cubic K2LiAlH6, under 1.5 GPa pressure | DFT (LDA) | softest optical mode frequency at q = 0 (negative if unstable) 171.2 cm-1 | relative permittivity εr (electronic contribution, averaged over directions) 3.862 | long-wavelength refractive index n∞ averaged over polarisation directions 1.965 | optical anisotropy Δn (ne − no) 0.000
ZnSe [R3m], -2% biaxial strain in the (0001) plane | DFT-r2SCAN (remark: without LO-TO splitting) | highest optical phonon frequency at Γ 243 cm-1; vs lab value: unstrained ZnSe (zinc blende, F-43m): highest zone-centre phonon = 205 cm⁻¹ (powder, 300 K, Raman scattering)